Calculated properties

K2SrCd2O4 (space group C2/m) by r²SCAN+D3(BJ)-ATM → average electron effective mass 0.48 m_e
Cs3GdP2S8 (space group P21) by r²SCAN+rVV10 → mean Gd spin magnetic moment including the spin polarization it induces 7 μ_B
Au2CoNi3Pd (space group Imm2) by EAM (force field) → CoPd3Ni3–CoAu3Ni3 mixing energy (Imm2 endmembers as reference) -15.48 meV per atom
AuMg3Y4 (space group P4/mmm) by r2SCAN → ρλ along the worst axis 21.0 ×10⁻¹⁶ Ω m², spin polarisation of the current -11 %
Bi(0001) bonded to BeO(11−20) by r²SCAN+rVV10 (remark: this method failed a lab check: a work of adhesion's change between two substrates) → work of interfacial separation per unit area 0.26 J/m^2, work of adhesion (limited to the metal's work of cohesion) 0.26 J/m^2, angle of contact 100 degrees
beta-NaFeO2-type zinc germanium nitride, Zn antisite on the Ge site by HSE06 (remark: further charges may be stable) → (3+/0) level relative to the valence band maximum 0.33 eV, (3+/0) level's depth below the conduction band minimum 2.92 eV, (0/-) level relative to the valence band maximum 0.81 eV, (0/-) level's depth below the conduction band minimum 2.44 eV, (-/2-) level relative to the valence band maximum 1.38 eV, (-/2-) level's depth below the conduction band minimum 1.88 eV
B20Ni21Sn (space group Pm-3m) by r2SCAN → Sn-site Vzz 0.00 ×10²¹ V/m²
BiCa4OP (space group I4mm) by r2SCAN → average vibrational frequency of the calcium atoms 176 1/cm, average vibrational frequency of the bismuth atoms 76 1/cm, average vibrational frequency of the phosphorus atoms 192 1/cm, average vibrational frequency of the oxygen atoms 358 1/cm
Ag3AlTe4 (space group I-42m) by r²SCAN+rVV10 → B0 50 GPa
BiCs3Pu2Te6 (space group C2/m) by r²SCAN+rVV10 → formation energy relative to the convex hull 4 meV per atom, atomisation energy per atom 3.50 eV/atom, density 6.31 g cm⁻³, ΔHf (incl. SOC) -1.182 eV/atom
Fm-3m Rb2PbCl6(110) on Pm-3m BaSnO3(110) by r²SCAN+rVV10 with HSE06 band edges → barrier height for holes going from Rb2PbCl6 to BaSnO3 -0.940 eV, barrier height for electrons going from BaSnO3 to Rb2PbCl6 -1.25 eV
Pd8SSn2 (space group Immm), 119Sn Mössbauer spectroscopy by r2SCAN → isomer shift (IS) at the Sn site relative to CaSnO3 or SnO2 1.46 mm/s, Sn Mössbauer ΔEQ 0.63 mm/s, Sn-site Vzz -7.59 ×10²¹ V/m², ηQ(Sn) 0.19
ordered CuIn0.5Al0.5SeS (space group P1) by r2SCAN → average vibrational frequency of the copper atoms 111 1/cm, average vibrational frequency of the indium atoms 124 1/cm, average vibrational frequency of the aluminum atoms 313 1/cm, average vibrational frequency of the selenium atoms 159 1/cm, average vibrational frequency of the sulfur atoms 270 1/cm
C13H14O3S2 (space group P21) by r²SCAN+rVV10 → B0 10 GPa
Cu2Pd5Y3 (space group P4/mbm) by r2SCAN → average Bader charge of Y 1.72 e, average Bader charge of Pd -0.95 e, average Bader charge of Cu -0.20 e
BaIn2Pd (space group Cmcm) by r2SCAN → interband imaginary permittivity ε″ at 3 eV 10, interband imaginary permittivity ε″ at 5 eV 4.3
FO4Sb3 (space group Cc) by r2SCAN → Sb 5s orbital occupancy per atom 1.5, barycentre of the filled part of the Sb 5s band referenced to the valence band edge Ev -5.99 eV, Sb 5p orbital occupancy per atom 1.5, barycentre of the filled part of the Sb 5p band referenced to the valence band edge Ev -3.62 eV, O 2p orbital occupancy per atom 5.0, barycentre of the filled part of the O 2p band referenced to the valence band edge Ev -3.25 eV
Ce2Cl2P (space group P-3m1) by r²SCAN+rVV10 → site-projected magnetic moment of Ce 1.02 μ_B
In6Pt4Sr (space group I-42m) by r2SCAN → average Bader charge of Sr 1.40 e, average Bader charge of Pt -1.19 e, average Bader charge of In 0.56 e
Br6MgPuRb (space group P-31c) by r²SCAN+U → spontaneous magnetization 0.17 T
LaCuGa2Al4 (space group P4/mmm) by r2SCAN (remark: metallic, and in good metals electrons carry most of the heat) → electronic thermal conductivity κe at room temperature estimated using the Wiedemann-Franz law 34 W m⁻¹ K⁻¹, ratio of bulk to shear moduli (K/G) 1.54, vl 5.69 km/s, transverse wave speed cT 3.35 km/s, average sound velocity 3.72 km/s, TD 418 K, minimal lattice thermal conductivity (k_min) 0.99 W m⁻¹ K⁻¹
CaTiSiO5 (space group C2/c), Nb on Ti's site by r²SCAN with HSE06 band edges (remark: further charges may be stable) → (+/0) level relative to the valence band maximum 3.79 eV
Al2CuIr (space group Cmme) by LDA → volume 12.9 Å3/atom
MnSbS2Cl (space group Pnma) by HSE06 (remark: not the ground state) → calculated band gap Eg 2.15 eV
CaCoRhSi2 (space group I-4m2) by r2SCAN → volume 15.7 Å3/atom
AgGdO8W2 (space group C2/m) by r2SCAN → net spin moment 0.58 μB per atom
Cr4AuGeC2 (space group P-6m2) by SevenNet-0 (machine-learned potential) → lowest Γ-point phonon frequency excluding acoustic modes (imaginary reported as negative) 70.09 1/cm
RuGa2(111) deposited on CaCrO4(101) by r²SCAN+rVV10 → interface separation energy 1.02 J/m^2, shortest interatomic distance across the interface 1.86 Å, interface dipole potential 1.08 eV
zinc diphosphide (space group R3m), -0.5% isotropic strain within the (11-20) plane by BEEF-vdW → volume 16.5 Å3/atom; vs lab value: unstrained ZnP2 (P43212): volume = 19.82 Å³/atom (diffraction)
As2In6N3P (space group P3m1), P3m1-ordered, unlike-pair fraction 8% by PET-MAD-S 1.6 (machine-learned potential) → volume 21.0 Å3/atom
BC14NSi16 (space group Pmm2), (011)-oriented surface by r2SCAN (remark: may be polar) → surface energy γ 3.65 J/m^2
tin (space group P63/mmc), (0001)-oriented surface, H-terminated 7.6 Å slab by r2SCAN → calculated min. direct gap 0.525 eV; vs lab value: bulk Sn (α, Fd-3m): band gap = 0.0 eV (300 K)